Computed values

trigonal SrSc$_2$HfO$_6$ (space group P$\bar{3}$m1) by DFT (LDA) → lowest Γ-point phonon frequency excluding acoustic modes (imaginary reported as negative) 59.08 cm-1
hexagonal Mg$_6$ZnIn$_2$ (space group P$\bar{6}$2m), (10$\bar{1}$0) facet, film thickness 7.0 Å by DFT-PBEsol → surface formation energy 0.7 J m⁻²
YAgAl2 (space group R-3m) by DFT (r2SCAN) (remark: metallic, and in good metals electrons carry most of the heat) → B/G ratio 1.71, longitudinal sound velocity 5.51 km s⁻¹, S-wave velocity V$_S$ 3.16 km s⁻¹, v$_m$ 3.51 km s⁻¹, Debye temperature θ$_D$ 388 K, minimum lattice thermal conductivity 0.91 W/(m K)
triclinic CdGe$_2$O$_5$ (space group P$\bar{1}$) by DFT (r2SCAN) → lattice thermal conductivity κ$_a$ at room temperature from r2SCAN BTE calculations 3.95 W/(m K), lattice thermal conductivity along the b axis at room temperature (BTE, r2SCAN) 3.58 W/(m K), κ$_L$ along c at room temperature (r2SCAN-BTE) 3.95 W/(m K), phonon mean free path at 50% cumulative lattice thermal conductivity at room temperature (BTE, r2SCAN) 17.5 nm, r2SCAN-BTE orientationally averaged lattice thermal conductivity at room temperature in the isotopically pure limit 4.00 W/(m K), four-phonon contribution to the total scattering rate of heat-carrying phonons at room temperature (BTE, r2SCAN) 12.9 %
triclinic TiGeSe$_3$ (space group P$\bar{1}$) by r2SCAN+rVV10 → distance between nearest germanium atoms 2.36 Å, nearest-neighbour Ge–Se distance 2.36 Å, nearest-neighbour Ti–Se distance 2.59 Å
orthorhombic Mo$_3$CoB$_3$ (space group Cmcm), (113) facet, spin-paired calculation by DFT (r2SCAN) → surface formation energy 3.2 J m⁻²
K3Na3Sb2 (space group Cm) by DFT-PBEsol → m$_h$* (harmonic average over directions) 0.591 mₑ
Sr3Al2Ge2 (space group Immm) by DFT (r2SCAN) → unscreened Drude plasma energy 2.32 eV, smallest principal value of unscreened ħω_p 0.72 eV, lowest plasmon energy ħω_pl 0.69 eV, interband threshold energy E$_{ib}$ 0.74 eV, spectral width of the transmission window above the plasmon 0.05 eV, fraction of incident sunlight absorbed by an opaque specimen 59 %
β-GaS (space group P63/mmc) by hybrid DFT (HSE06) → calculated E$_g$^dir 2.61 eV [measured: smallest direct gap 2.83 eV (single crystal, 298 K, peak position, possibly excitonic, reflection peak)]
triclinic MnCr$_3$(PO$_4$)$_6$ (space group P1) by r2SCAN+U → electric field gradient (EFG) V$_{zz}$ at manganese nuclei 0.34 ×10²¹ V/m², η$_Q$(Mn) 0.28, absolute value of the nuclear quadrupole coupling constant of manganese 2.69 MHz, highest-frequency Mn NQR line 0.795 MHz
monoclinic Rb$_2$Al$_2$Sb$_3$ (space group C2/m), at 300 kelvin by r2SCAN+rVV10 → median heat-carrier MFP 6.3 nm, median speed of heat-carrying phonons 1.4 km s⁻¹, thermal-conductivity-weighted median phonon lifetime 4.5 ps
fcc Au (111)/trigonal PtSe$_2$ (0001) by r2SCAN+rVV10 → W$_{sep}$ 0.816 J m⁻², closest atomic contact across the interface 2.71 Å, contact potential difference V$_{CPD}$ 0.426 eV
cubic yttrium(III) oxide, Ge-Ge pair (GeY–GeY) by PBE0 → trap level E$_t$ − E$_v$ (0/2+) 3.71 eV, trap level E$_t$ − E$_v$ (2−/0) 4.51 eV
orthorhombic ScTi$_2$Al$_3$ (space group Imma) by DFT (r2SCAN) → avg. Bader charge (Sc) 1.21 e, avg. Bader charge (Ti) 0.77 e, avg. Bader charge (Al) -0.92 e
monoclinic Cu$_2$HgSiSeS$_3$ (space group Cm), (110) facet, top layer a half-occupied layer of Hg, then Se, from the bulk band edges by hybrid DFT (HSE06) → surface ionization potential 5.5 eV
CaAu4Al8Si (space group P4mm) by DFT (r2SCAN) → electronic DOS at the Fermi energy 0.27 per eV per atom
a-SiO$_2$/largely crystalline HfO$_2$ with a layer of (Ba,Dy)O$_x$, Ba:Dy = 50:50 by r2SCAN with HSE06's opening (remark: a learned potential made the glass; 4f levels left out) → calculated slab band-gap energy 4.806 eV
trigonal LaPbSbO$_6$ (space group P312) by mBJ (remark: doubtful) → m$_h$* (harmonic average over directions) 2.715 mₑ
half-Heusler ScPdSb, holes by HSE06 + SOC → thermoelectric power (TEP) at room temperature with doping of 1e+18 per cubic centimetre 415 μV/K, thermoelectric power (TEP) at room temperature with doping of 1e+19 per cubic centimetre 224 μV/K, thermoelectric power (TEP) at room temperature with doping of 1e+20 per cubic centimetre 81 μV/K, thermoelectric power (TEP) at room temperature with doping of 1e+21 per cubic centimetre 26 μV/K
orthorhombic Ca$_2$Ru$_2$O$_7$ (space group Ima2) by DFT (r2SCAN) → mean-field ordering temperature 488 K, Curie-Weiss temperature θ$_{CW}$ -547 K, bandwidth of the spin-wave dispersion 131 meV
trigonal Y$_2$CuAgGa$_2$ (space group P3m1) by DFT (r2SCAN) (remark: metallic, and in good metals electrons carry most of the heat) → B/G ratio 1.75, longitudinal sound velocity 4.70 km s⁻¹, S-wave velocity V$_S$ 2.68 km s⁻¹, v$_m$ 2.97 km s⁻¹, Debye temperature θ$_D$ 325 K, minimum lattice thermal conductivity 0.76 W/(m K)
orthorhombic V$_3$Ir$_2$Pt$_3$ (space group Immm) by DFT (r2SCAN) → compression modulus 249 GPa
ilmenite cadmium metastannate by rev-vdW-DF2 → ρ$_{calc}$ 7.02 g/cm3, decomposition energy ΔE$_d$ (compound minus competing phases) 0 meV/atom [measured: CdSnO3 (perovskite type, Pnma): density 7.615 g/cm³ (X-ray cell volume)]
monoclinic Pd$_8$AgGa$_2$ (space group C2/m) by DFT (r2SCAN) → electronic DOS at the Fermi energy 0.43 per eV per atom
orthorhombic silver orthothiophosphate (Ag$_3$PS$_4$) (space group Pmn2$_1$) by DFT (r2SCAN) → average volume per atom 21 A^3/atom [measured: volume 21.32 Å³/atom (diffraction)]
Cr(110) on SiC(11−20) (4H structure) by r2SCAN+rVV10 (remark: this method failed its lab check) → W$_{sep}$ 3.93 J m⁻², work of adhesion (capped at twice the metal surface energy) 3.93 J m⁻², Young's contact angle 75 deg
tetragonal NaGaS$_2$ (space group I$\bar{4}$2d) by DFT (r2SCAN) → calculated minimum direct band gap 3.280 eV
orthorhombic V$_2$CoSi (space group Ama2) by DFT (r2SCAN) → elastic modulus c$_{44}$ 121 GPa, elastic modulus c$_{55}$ 117 GPa, elastic modulus c$_{66}$ 105 GPa
1L MoS$_2$ in contact with Ta$_2$Se by r2SCAN+rVV10 → work per unit area to rigidly separate the interface 0.361 J m⁻², interlayer distance 3.27 Å, work function Φ of the contact 3.75 eV, change in E$_{vac}$ after adding the 2D layer 0.638 eV